Simulation summary

[r²SCAN] MgPt2Zn2Ga2 (R-3m): energy above hull (E_hull) = 23 meV/atom, cohesive energy (E_coh) = 3.68 eV/atom, total DOS at the Fermi energy = 0.21 per eV per atom, γ_bare = 3.50 mJ/(mol K²), ρ_calc = 10.23 g/cc, spin-orbit-corrected formation energy per atom = -0.566 eV/atom
[r²SCAN] BaGa5Pt2 (Immm): energy above hull (E_hull) = 3 meV/atom, cohesive energy (E_coh) = 4.14 eV/atom, total DOS at the Fermi energy = 0.27 per eV per atom, γ_bare = 5.12 mJ/(mol K²), ρ_calc = 9.13 g/cc, spin-orbit-corrected formation energy per atom = -0.685 eV/atom
[r²SCAN] RhRu2Y4 (R-3m): energy above hull (E_hull) = 73 meV/atom, cohesive energy (E_coh) = 5.35 eV/atom, total DOS at the Fermi energy = 0.62 per eV per atom, γ_bare = 10.22 mJ/(mol K²), ρ_calc = 7.05 g/cc
[r2SCAN+DMFT at 600 K with a fixed double counting] Ga3Ti5 (I4/mcm): magnetic-ion contribution to the states at the poorer edge of the DMFT gap (0 if there is no gap or a wide band sets it) = 0.00 %, electronic heat capacity coefficient by DMFT = 29.76 mJ/(mol K²)
[PBEsol+DMFT] CuLa2NiSi4 (Amm2), (001) in-plane biaxial strain of -2.4%: electronic specific heat coefficient C_el/T = 5.056 mJ/(mol K²)
[r²SCAN] Ag3Sc2Se6Y (C2/m): vibrational entropy S_vib at T = 50 K = 109 J/(mol K), vibrational entropy S_vib at T = 100 K = 241 J/(mol K), vibrational entropy S_vib at T = 200 K = 420 J/(mol K), vibrational entropy S_vib at T = 298 K = 534 J/(mol K), vibrational entropy S_vib at T = 600 K = 739 J/(mol K), vibrational entropy S_vib at T = 1000 K = 892 J/(mol K)
[PBEsol+DMFT] Cr2O (Pbcn): electronic specific heat coefficient C_el/T = 11.427 mJ/(mol K²)
[PBEsol+DMFT] Ga4Mn (Im-3m), (001) in-plane biaxial strain of +2%: electronic specific heat coefficient C_el/T = 20.090 mJ/(mol K²); vs measured: Ga4Mn (Im-3m): Sommerfeld coefficient 9.15 mJ/(mol K²) (at low temperatures, by relaxation calorimetry, on several crystals glued together)
[r²SCAN] AuMgNi4 (F-43m): energy above hull (E_hull) = 124 meV/atom, cohesive energy (E_coh) = 4.04 eV/atom, total DOS at the Fermi energy = 0.69 per eV per atom, γ_bare = 9.78 mJ/(mol K²), ρ_calc = 9.96 g/cc, spin-orbit-corrected formation energy per atom = -0.087 eV/atom
[r²SCAN] AuPd2Sc (Pmmn): energy above hull (E_hull) = 54 meV/atom, cohesive energy (E_coh) = 4.72 eV/atom, total DOS at the Fermi energy = 0.39 per eV per atom, γ_bare = 3.64 mJ/(mol K²), ρ_calc = 11.45 g/cc, spin-orbit-corrected formation energy per atom = -0.818 eV/atom
[r2SCAN+rVV10] melt-quenched amorphous Si18.2K9.1P9.1O63.6 (remark: a learned potential made the glass): vibrational entropy at 300 K = 2.13 k_B per atom, vibrational zero-point energy = 95.5 meV/atom
[r²SCAN] CrMnPt14 (P4/mmm): energy above hull (E_hull) = 12 meV/atom, cohesive energy (E_coh) = 5.61 eV/atom, total DOS at the Fermi energy = 1.21 per eV per atom, γ_bare = 45.6 mJ/(mol K²), ρ_calc = 19.52 g/cc, spin-orbit-corrected formation energy per atom = -0.207 eV/atom
[r²SCAN] O6PtSrTe (P312): vibrational entropy S_vib at T = 50 K = 14.4 J/(mol K), vibrational entropy S_vib at T = 100 K = 46.8 J/(mol K), vibrational entropy S_vib at T = 200 K = 113.4 J/(mol K), vibrational entropy S_vib at T = 298 K = 171.9 J/(mol K), vibrational entropy S_vib at T = 600 K = 304.2 J/(mol K), vibrational entropy S_vib at T = 1000 K = 413.1 J/(mol K)
[r²SCAN] InNiY (P-62m): energy above hull (E_hull) = 3 meV/atom, cohesive energy (E_coh) = 4.27 eV/atom, total DOS at the Fermi energy = 0.88 per eV per atom, γ_bare = 6.27 mJ/(mol K²), ρ_calc = 7.26 g/cc
[r²SCAN] Au3La2Si4Zn (P-4m2): energy above hull (E_hull) = 15 meV/atom, cohesive energy (E_coh) = 4.47 eV/atom, total DOS at the Fermi energy = 0.21 per eV per atom, γ_bare = 5.0 mJ/(mol K²), ρ_calc = 8.92 g/cc, spin-orbit-corrected formation energy per atom = -0.667 eV/atom
[r²SCAN] SiY2Zn5 (Cmcm): energy above hull (E_hull) = 0.0 meV/atom, cohesive energy (E_coh) = 3.05 eV/atom, total DOS at the Fermi energy = 0.37 per eV per atom, γ_bare = 6.88 mJ/(mol K²), ρ_calc = 6.13 g/cc